First-principles data

With r2SCAN, we obtain for SrIrSi3 (I4mm) a bare Drude plasma energy of 4.33 eV, a minimum principal-axis bare plasma energy ħω_p,min of 4.08 eV, an energy of the lowest-lying plasmon of 16.39 eV, a plasmonic quality factor −ε1/ε2 at 633 nm of 0.67, a solar absorptivity of the opaque material of 39 % and a visible light transmittance of a 10 nm film of 32 %.
With r2SCAN, we obtain for Al3InAsSb3 (Cm) a directionally averaged hole effective mass (harmonic mean) of 0.184 mₑ, a Γ-point frequency of the computational cell's topmost phonon branch of 339.2 cm-1 and a ΔH_mix relative to In4AsSb3 (I-42m) and Al4AsSb3 (I-42m) of 3.100 meV atom⁻¹.
With r2SCAN, we obtain for LaYRhGa (Amm2) a L* of 76, a colour parameter a* of 2, a CIE b* of 2 and a C* value in CIELAB color space of 3.
With r2SCAN+rVV10 shifted to the HSE06 gap, we obtain for GaRhF6 (C2/m) a long-wavelength index of refraction of 1.65, an ion-clamped dielectric constant of 2.71, a 589 nm refractive index of 1.67, a Δn (long-wavelength limit) of 0.125, a birefringence at 589 nm of 0.136 and a νd of 42.
Calculations on ScMnGe (I4/mmm) with optPBE-vdW yield a DOS near EF (about ±0.2 eV) of 0.960 states/eV per atom, a spin polarization around the Fermi energy of -32.20 %, a max. atomic spin moment ms of 1.956 μB and a structural energy difference relative to the P-62m form of 35.71 meV atom⁻¹.
Calculations on LiF(100) deposited on CaZn2P2(0001) with r2SCAN+rVV10 yield an ideal work of separation of 0.362 J/m2, a minimum interfacial distance of 2.32 Å and an interface dipole Δ of -1.16 eV.
Calculations on Gd2O2Te (I4/mmm) with r2SCAN yield an elastic constant C11 of 186 GPa, an elastic constant C12 of 44.2 GPa, an elastic constant C13 of 41.3 GPa, an elastic constant C33 of 129 GPa, an elastic constant C44 of 22.7 GPa and an elastic constant C66 of 61.2 GPa.
Calculations on CaB5O8(OH)·H2O (P21/c) with r2SCAN+rVV10 yield an elastic constant C11 of 168 GPa, an elastic constant C12 of 9.0 GPa, an elastic constant C13 of 43.4 GPa, an elastic constant C22 of 70.2 GPa, an elastic constant C23 of 13.4 GPa and an elastic constant C33 of 157 GPa.
With LDA, we obtain for CsCl-type ScAu a volume of 18 Å^3/atom. When ScAu (Pm-3m) is measured, the volume is 19.14 Å³/atom (diffraction).
Calculations on BaCu2Zn3 (P6/mmm) with r2SCAN yield an average net Bader charge per Ba atom of 1.12 e, an average net Bader charge per Cu atom of -0.34 e and an average net Bader charge per Zn atom of -0.15 e.
Calculations on pyrochlore Ca2Ir2O7 with r2SCAN yield a bare Drude plasma energy of 2.28 eV, an energy of the lowest-lying plasmon of 2.01 eV and an interband ε2 averaged over 800–2500 nm of 20.
With r2SCAN, we obtain for Nd2Cu2O5 (Pbam) (at 300 K) a lattice thermal conductivity κL of 2.7 W/(m·K), a κL (isotopically pure) of 2.7 W/(m·K), a phonon thermal conductivity for a grain size of 100 nm of 2.3 W/(m·K), a thermal diffusivity of the lattice of 0.93 mm²/s, a CV per unit volume of 2.88 MJ/(m³ K) and a heat-capacity-weighted anharmonic linewidth-to-frequency ratio in percent of 4.4.
With r2SCAN+rVV10, we obtain for Ba2CaIr (Immm) a barium 5d density of states at the Fermi energy per eV per barium atom of 0.54, a calcium 3d density of states at the Fermi energy per eV per calcium atom of 0.23 and an iridium 5d density of states at the Fermi energy per eV per iridium atom of 0.095.
With r2SCAN, we obtain for K3(HF)2(HSO4)(SO4) (C2) a frequency of the strongest IR mode of 2351 cm-1, an intensity of the strongest IR band of 2453 km/mol, a total IR intensity of 17644 km/mol and a maximum polar-mode LO frequency ωLO of 2913 cm-1.
Calculations on YBiCr2O8 (F222) with HSE06 yield a magnitude of the largest Cr magnetic moment within atomic spheres of 0.80 μB.
With r2SCAN, we obtain for Mg3B7O13F (R3c) (T/K = 300) a lattice thermal conductivity (κl) along [100] of 15 W/(m·K), a lattice thermal conductivity along [010] of 15 W/(m·K) and a lattice thermal conductivity along the c axis of 16 W/(m·K).
Calculations on C6H8Cl4N4Pt (C2/c) with r2SCAN+rVV10 yield a valence-band separation Ev1 − Ev2 of 0.00 eV.
With r2SCAN+rVV10 and r2SCAN, we obtain for SbOF (Pbca) a dimensionless Fröhlich coupling strength for electrons of 2.96, an Eb (electron polaron) of 149 meV, a conduction-band polaron mass of 1.4 mₑ, an αh of 6.39 and an averaged LO-phonon energy ELO of 48 meV.
Calculations on Rb2KPb2F7 (C2/m) with r2SCAN + SOC yield a valence-band spin splitting Δv of 0.00 meV, a linear-in-k valence-band spin-splitting parameter of 0.00 eV Å, a conduction-band spin splitting of 0.00 meV and a spin-splitting coefficient αCB of 0.00 eV Å.
With r2SCAN, we obtain for ScMnCuSi2 (I-4m2) (remark: metallic, and in good metals electrons carry most of the heat) a bulk modulus divided by modulus of rigidity of 1.87, a compressional wave velocity of 6.33 km s⁻¹, a shear-wave speed cs of 3.54 km s⁻¹, a Debye-averaged speed of sound of 3.94 km s⁻¹, a Debye temperature of 475 K and a minimum lattice thermal conductivity of 1.2 W/(m·K).
With HSE06, we obtain for CeNi2Sn2 (P4/nmm) a calculated E_gap of 0.0 eV. In the lab, it shows a band gap of 0 eV (CaBe2Ge2 type, a metal, no gap).
With r2SCAN+rVV10, we obtain for Cs2BeTiS4 (Fddd) a hole eff. mass (a direction) of 0.70 mₑ, an effective mass of holes in the b direction of 1.9 mₑ and a hole mass parallel to the c-axis of 36 mₑ.
Calculations on the (001) surface of SmTiGe (I4/mmm) with r2SCAN yield a surface energy of 0.8 J/m2.
With r2SCAN+rVV10 with HSE06 band edges, we obtain for an interstitial lithium atom in fibrous red phosphorus (P) (under the most favorable growth conditions for the defect) a formation energy (EF = Eg/2) of 0.18 eV.